SnGeSi6 (Cm)
functional: SG4
remark: doubtful: the gap is so narrow that the bands may be crossed or inverted
calculated band-gap energy: 0.08 eV

C$_6$H$_8$N$_2$O$_2$ (P2$_1$/c)
functional: HSE12s
calculated band-gap energy: 3.28 eV

Ba$_2$Pd$_6$GaAs (R-3m)
functional: HSE06
remark: doubtful
calculated band-gap energy: 0.21 eV

MgCd$_3$S$_2$TeSe (Pm)
functional: HSEsol
calculated band-gap energy: 1.42 eV

Sc2TiPt3 (Immm)
functional: PBEsol
calculated band-gap energy: 0.00 eV

Pd$_3$AgSe (Pa-3)
functional: r²SCAN
calculated band-gap energy: 0.00 eV

InAlTe$_3$ (Cmc2$_1$)
functional: HSE06+D3(BJ)
calculated band-gap energy: 1.22 eV

CuBi3O6 (P2/m)
functional: PBEsol
calculated band-gap energy: 0.60 eV

Cs$_2$BaI$_2$Cl$_2$ (I4/mmm)
functional: HSE06
calculated band-gap energy: 4.99 eV

C18H10Cl2O2Se2 (P-1)
functional: DD-RSH-CAM
calculated band-gap energy: 2.75 eV

MgRuAl (Pmmm)
functional: HSE06
calculated band-gap energy: 0.00 eV

Sc3Pt4Zn (P4/mmm)
functional: r²SCAN
calculated band-gap energy: 0.00 eV

TiSe$_2$ (Fd-3m)
functional: HSE06
calculated band-gap energy: 0.00 eV
experiment: TiSe2 (1T, normal state (1x1x1), P-3m1): band gap = 0.08 eV (300 K, ARPES)

MoGeSi (Imm2), on the lattice of TiGeSi
functional: HISS
calculated band-gap energy: 0.00 eV

In2Al3As2Sb3 (R3m), -4.5% biaxial strain in the (0001) plane, other dimensions held
functional: GW (G0W0@r2SCAN)
calculated band-gap energy: 1.49 eV

CsK$_2$Cl$_3$ (Immm), (010) surface plane, 9.8 Å thin film
functional: HSE12
calculated band-gap energy: 6.28 eV

LiMg$_6$ScO$_8$ (P4/mmm)
functional: HSE06
calculated band-gap energy: 5.99 eV

Y$_5$Ir$_2$ (C2/c)
functional: r²SCAN
calculated band-gap energy: 0.00 eV

In2Ga3As3Sb2 (R3m)
functional: HSE06
calculated band-gap energy: 0.00 eV

MgF$_2$ (Pa-3)
functional: GW (G0W0@r2SCAN)
calculated band-gap energy: 12.35 eV
experiment: MgF2 (P42/mnm): optical gap = 11.8 eV (single crystal)

Zr$_2$Sn (P4/nmm)
functional: WC
calculated band-gap energy: 0.00 eV

sphalerite ZnSe
functional: DD-r2SCANH
calculated band-gap energy: 2.68 eV
experiment: band gap = 2.7 eV (p-type)

AgF2 (P21/c), +1% biaxial strain in the (001) plane, other dimensions held
functional: HSE06
calculated band-gap energy: 0.00 eV
experiment: unstrained AgF2 (alpha-AgF2, Pbca): band gap = 2.2 eV (ceramic, spectroscopic ellipsometry)

Li$_{10}$Zn$_4$O$_9$ (P4$_2$/nmc)
functional: HSE06
calculated band-gap energy: 4.14 eV

Zr$_5$In$_2$Ge (I4/mmm)
functional: r²SCAN
calculated band-gap energy: 0.00 eV

Rb$_3$CrCl$_6$ (R-3c)
functional: HSE06
calculated band-gap energy: 4.20 eV

YPt$_4$Ga (Cmcm)
functional: r²SCAN
calculated band-gap energy: 0.00 eV

antifluorite Rb2Se (Fm-3m)
functional: HSE06
calculated band-gap energy: 2.72 eV

RbLaO2 (P63/mmc)
functional: HSE06
calculated band-gap energy: 4.96 eV

RuIrNiAl$_3$ (P4mm)
functional: LDA+SOC
calculated band-gap energy: 0.00 eV

LaCrCl$_2$F$_4$ (I4/mmm), FM ordering
functional: r2SCAN+rVV10
calculated band-gap energy: 2.54 eV

RbAcPtO$_3$ (C2/m)
functional: r²SCAN
calculated band-gap energy: 0.73 eV